At the DFT (r2SCAN) level, BiInPt2Ti2 (space group I-42d) shows a minimum titanium–platinum bond distance d_min of 2.65 angstrom, a minimum platinum–indium bond distance d_min of 2.69 angstrom and a minimum platinum–bismuth bond distance d_min of 2.73 angstrom.
According to r2SCAN+U, Cs3FeO3 (space group P2_1/c) has an elastic stiffness C46 of 4.3 GPa.
At the DFT (r2SCAN) level, monoclinic Cu2SiS3 (space group Cc) shows a Pugh's ductility index (B/G) of 2.26, a longitudinal elastic wave velocity (vl) of 5.88 km s⁻¹, a transverse speed of sound of 3.10 km s⁻¹, a Debye velocity of 3.47 km s⁻¹, a Debye temperature θD of 398 K and a lower limit of lattice thermal conductivity of 1.0 W m-1 K-1.
According to rev-vdW-DF2, Bi2Ge2S5 (space group P-3m1) has a mass per unit volume of 5.70 g cm⁻³ and a decomposition energy (negative if stable) of 40 meV per atom.
At the r2SCAN + spin-orbit coupling level, Ag3Hg2In3Te8 (space group P-4) (remark: The undoped crystal's own electrons and holes change the coefficient by 10 μV/K or more up to 10¹⁸ per cm³ at 300 K, up to 10¹⁹ at 600 K and up to 10¹⁹ at 900 K, and the second set's often at heavier doping and lower temperature too. Those values, of which some even have their sign reversed, hang on the gap, and on giving electrons and holes the same relaxation time. r2SCAN usually makes a gap too narrow. HSE06 gives these bands a gap of 0.48 eV) shows an intrinsic S at room temperature of -158 μV/K, an intrinsic S at 600 K of -102 μV/K and an intrinsic S at 900 K of -88 μV/K.
According to r2SCAN+U, FeGe(BO3)2 (space group P-1) (at 600 K) has a frequency below which phonons contribute 50% of κL of 110 cm⁻¹ and a frequency below which phonons contribute 90% of κL of 297 cm⁻¹.
At the r2SCAN+rVV10 level, AgBr5Rb2Sn (space group Cmc2_1) shows a n(Rb 4p) per atom summed over filled states of 6.0, a band center ε_4p − E_VBM of occupied Rb states of -9.86 eV, a n(Ag 4d) per atom summed over filled states of 9.9, a band center ε_4d − E_VBM of occupied Ag states of -2.17 eV, a n(Sn 5s) per atom summed over filled states of 2.0 and a band center ε_5s − E_VBM of occupied Sn states of -5.03 eV.
At the r2SCAN+rVV10 level, Br8Ca3Sn (space group R-3m) shows an electric field gradient Vzz at Sn of 1.37 ×10²¹ V/m² and an EFG asymmetry (Sn) of 0.00.
According to r2SCAN+U, Ca3MgMnO6 (space group R-3c) has an energy offset ΔE to the next same-spin valence band of 0.03 eV.
At the hybrid DFT (HSE06) level, Fe6GdO34P8Rb7 (space group P-1) shows a calculated band gap of 3.71 eV.
At the r2SCAN+rVV10 shifted to the HSE06 gap level, C14H14Cl2N4O4 (space group P21/c) shows a direct optical absorption onset E_onset at 1 μm⁻¹ of 2.97 eV, a calculated optical absorption onset relative to Eg of 0.00 eV, a direct optical absorption onset E_onset at 10 μm⁻¹ of 4.16 eV, an optical absorption coefficient for vertical transitions at a wavelength of 589 nm of 0.00 per μm and a η_max of an ideal 0.5 μm thick solar cell (direct transitions only) of 3.3 %.
According to vdW-DF3-opt2, the (010) surface plane of As4Ga2In3Sb (space group Cm) (4.2 Å thick layer) (remark: doubtful: it includes the strain energy of another functional's geometry) has a surface energy γ of 0.50 J/m^2.
At the hybrid DFT (HSE06) level, a neutral Ge vacancy defect (Vac_Ge) (site 1 of 5) in C2Ge5Si5 (space group P1) (relative to the pure elements, supercell of 48 atoms) (remark: doubtful: it includes the strain energy of another functional's geometry) shows a defect formation energy of 0.39 eV.
According to r2SCAN+rVV10, Br9CsHf2 (space group P2/c) has a calculated minimum vertical band gap in the presence of SOC of 3.39 eV.
According to HSE06 + spin-orbit coupling, mobile holes (h⁺) in α-O7P2Sn2 (space group P2_1/c) has a peak τ-scaled power factor σS²/τ at room temperature of 15 ×10¹⁰ W/(m K² s), a peak τ-scaled power factor σS²/τ at 600 K of 28 ×10¹⁰ W/(m K² s) and a peak τ-scaled power factor σS²/τ at 900 K of 34 ×10¹⁰ W/(m K² s).
According to r2SCAN+U, Cl8FeLi6 (space group I4/mmm) has a total magnetic moment per atom of 0.00 μB/atom.
According to PBEsol+D3, CaCl3SbSr2 (space group P4/mmm) has a hole conductivity effective mass (directional harmonic mean) of 0.294 mₑ, a VRH shear modulus G of 19.91 GPa, an E_VRH of 49.65 GPa, an elastic stiffness coefficient c11 of 78.35 GPa, an elastic stiffness coefficient c12 of 6.05 GPa and an elastic stiffness coefficient c13 of 7.51 GPa.
At the DFT (r2SCAN) level, AsMgPSn (space group R3m) shows a cell volume per atom of 26.5 Å³/atom.
At the r2SCAN+rVV10 level, Ba6PSb2 (space group P2_1/c) shows a heat of formation of -1.06 eV/atom.
According to MACE-MPA-0 (machine-learned potential), a neutral N vacancy defect (Vac_N) (site 3 of 5) in GaIn2N5Sc2 (space group R3m) (relative to the pure elements, supercell of 30 atoms) has a defect formation energy of 2.14 eV.
According to r2SCAN + spin-orbit coupling, Ca2Sb (space group I4/mmm) (remark: The undoped crystal's own electrons and holes change the coefficient by 10 μV/K or more up to 10²⁰ per cm³ at 300 K, up to 10²¹ at 600 K and up to 10²¹ at 900 K, and the second set's often at heavier doping and lower temperature too. Those values, of which some even have their sign reversed, hang on the gap, and on giving electrons and holes the same relaxation time. r2SCAN usually makes a gap too narrow. HSE06 gives these bands a gap of 0.43 eV) has an intrinsic σ/τ at room temperature of 0.81 ×10¹⁸ per Ω m s, an intrinsic σ/τ at 600 K of 4.1 ×10¹⁸ per Ω m s and an intrinsic σ/τ at 900 K of 7.9 ×10¹⁸ per Ω m s.
At the r2SCAN+rVV10 level, the Nb3B4 (001) (Immm)/BaF2 (110) (Fm-3m) interface (remark: this method failed a lab check: work of separation) shows an interface separation energy of 0.83 J/m^2.
According to DFT (r2SCAN), FeIr4Al3 (space group P4/mmm) has a magnetization of 0.50 T and a spin polarization P at the Fermi energy of -55 %.
At the DFT (r2SCAN) level, PbBiMnO6 (space group P-31c) shows an average Bader charge of Pb of 1.82 e, an average Bader charge of Bi of 2.57 e, an average Bader charge of Mn of 1.98 e and an average Bader charge of O of -1.06 e.
According to DFT (r2SCAN), the (110) surface plane of Fe2GaTi3 (space group P4/mmm) (4.1 Å thick layer) has an electronic density of states near the Fermi level (within about 0.2 eV) of 0.849 states/eV per atom.
According to r2SCAN+rVV10, C14H11N3S2 (space group P-1) has a valence-band separation Ev1 − Ev2 of 0.04 eV.
According to optB86b-vdW, Co3S4 (space group Fd-3m) has a cell volume per atom of 14.1 Å³/atom. Measurements on Co3S4 (Fd-3m) find a volume of 14.84 Å³/atom (diffraction).
At the HSE06 + spin-orbit coupling level, mobile holes (h⁺) in As2SeTe2 (space group R-3m) shows a thermoelectric power at room temperature and a carrier density of 1e+18 cm⁻³ of 520 μV/K, a thermoelectric power at room temperature and a carrier density of 1e+19 cm⁻³ of 325 μV/K, a thermoelectric power at room temperature and a carrier density of 1e+20 cm⁻³ of 156 μV/K and a thermoelectric power at room temperature and a carrier density of 1e+21 cm⁻³ of 56 μV/K.
According to r2SCAN + spin-orbit coupling, conduction electrons in sulvanite-type Cu3Se4Ta has a thermoelectric power at 600 K and a carrier density of 1e+18 cm⁻³ of -704 μV/K, a thermoelectric power at 600 K and a carrier density of 1e+19 cm⁻³ of -506 μV/K, a thermoelectric power at 600 K and a carrier density of 1e+20 cm⁻³ of -309 μV/K and a thermoelectric power at 600 K and a carrier density of 1e+21 cm⁻³ of -120 μV/K.
According to r2SCAN + spin-orbit coupling, La6Al2SiS14 (space group P3) has an Eg (r2SCAN+SOC) of 2.38 eV.
According to r2SCAN+rVV10 shifted to the HSE06 gap, LiZnCl3 (space group Cmc21) has a static index of refraction (electronic only) of 1.73, an electronic part of the relative permittivity (εel) of 2.99, an optical constant n at 589 nm of 1.75, a static electronic birefringence of 0.036, an optical birefringence at 589 nm of 0.038 and a Vd of 46.
At the DFT (r2SCAN) level, AgGeSr (space group Imm2) shows an elastic shear modulus of 32.2 GPa, a Young's modulus of 80.3 GPa, a Poisson's ratio of 0.25, a mass per unit volume of 6.21 g cm⁻³, a bulk modulus B of 51.8 GPa and a universal anisotropy index A^U of 0.31.